ZrO2 (tetragonal, P42/nmc, Z = 2, 1666 K) | measured | unit cell volume 70.63 Å³
CuC6O4N6H14Cl2 (P21/c, Z = 2, 293 K, diffraction) | measured | unit cell volume 655.5 Å³
Fe2H4O2F5 (Imma, 52 atoms per cell, diffraction) | measured | unit cell volume 539.1 Å³
Fe12PbO19 (P63/mmc, Z = 2, diffraction) | measured | unit cell volume 668.1 Å³
Na2S2O7 (P-1, 22 atoms per cell, diffraction) | measured | unit cell volume 274.3 Å³
Rh2Si (Pnma, 12 atoms per cell, X-ray diffraction) | measured | unit cell volume 156.9 Å³
KCeSiS4 (P21/m, Z = 2, diffraction) | measured | unit cell volume 350.9 Å³
BH3NF3 (Pbca, Z = 8, 95 K, diffraction) | measured | unit cell volume 587.1 Å³
Fe3Pt (Pm-3m, 4 atoms per cell) | measured | unit cell volume 51.48 Å³
VSiP2O9 (P4/ncc, Z = 4, diffraction) | measured | unit cell volume 624.9 Å³
Tl2O3 (Ia-3, Z = 16, powder, 295 K, X-ray diffraction) | measured | unit cell volume 1171 Å³
Cr2Te3 (trigonal Cr2S3 type, P-31c, Z = 4, first of three samples) | measured | unit cell volume 481.1 Å³
In3Au10 (P63/m, 26 atoms per cell, diffraction) | measured | unit cell volume 460.4 Å³
YbSe (Fm-3m, Z = 4, diffraction) | measured | unit cell volume 202 Å³
Na3ScSi2O7 (Pnma, 52 atoms per cell, diffraction) | measured | unit cell volume 655 Å³
CsGeSe3 (Pna21, Z = 16, 293 K, diffraction) | measured | unit cell volume 2721 Å³
CdP4 (P21/c, 10 atoms per cell, diffraction) | measured | unit cell volume 206.7 Å³
KN3 (I4/mcm, 16 atoms per cell, X-ray diffraction) | measured | unit cell volume 265.1 Å³
V5Si3 (Mn5Si3 type, P63/mcm, Z = 2) | measured | unit cell volume 212.2 Å³
RbGd3F10 (P63mc, Z = 4, 293 K, diffraction) | measured | unit cell volume 824.9 Å³
SbV3 (A15, Pm-3n, 8 atoms per cell) | measured | unit cell volume 120 Å³
Co(NH3)6Co(CN)6 (J6_1 type, R-3, hexagonal axes, Z = 3) | measured | unit cell volume 1116 Å³
PrCrGe3 (P63/mmc, 10 atoms per cell, 295 K, diffraction) | measured | unit cell volume 186.3 Å³
NaH (fcc, Fm-3m, 8 atoms per cell) | measured | unit cell volume 116.1 Å³
SiO2 (P3121, 9 atoms per cell, diffraction) | measured | unit cell volume 113.2 Å³
CoPt3 (ordered Cu3Au type, Pm-3m, 4 atoms per cell) | measured | unit cell volume 56.23 Å³
Al (fcc, Fm-3m, 4 atoms per cell, 298 K) | measured | unit cell volume 65.94 Å³
CeVO4 (zircon, I41/amd, Z = 4) | measured | unit cell volume 353.5 Å³
SrPd2Si2 (I4/mmm, Z = 2, X-ray powder diffraction) | measured | unit cell volume 183.5 Å³
LaFe4Sb12 (filled skutterudite, Im-3, 34 atoms per cell) | measured | unit cell volume 763.4 Å³
Cs3Sc2Cl9 (R-3c, hexagonal axes, 84 atoms per cell, diffraction) | measured | unit cell volume 2536 Å³
ZrFe2 (C15 Laves, Fd-3m, Z = 8, polycrystal, X-ray diffraction) | measured | unit cell volume 354 Å³